| crystal | space group | method | result | experiment |
|---|---|---|---|---|
| zinc germanium nitride | No. 122 | DFT-HSE06 | calculated minimum direct energy gap 3.00 eV; calculated energy gap including spin-orbit interaction 3.00 eV | ZnGeN2 (Pna21): band gap 3.2 eV; ZnGeN2 (orthorhombic, Pna21): band gap 3.3 eV (direct) |
| α-cristobalite germanium dioxide | No. 92 | DFT-r2SCAN | calculated minimum direct energy gap 4.20 eV; calculated energy gap including spin-orbit interaction 4.20 eV | GeO2 (rutile, P42/mnm): band gap 4.68 eV (10 K, optical absorption), band gap 4.68 eV |
| CaZn₂P₂ | No. 164 | r²SCANh | calculated minimum direct energy gap 1.96 eV | - |
| Sr₄Nb₂O₉ | No. 1 | DFT-HSE06 | calculated minimum direct energy gap 3.44 eV; calculated energy gap including spin-orbit interaction 3.31 eV | - |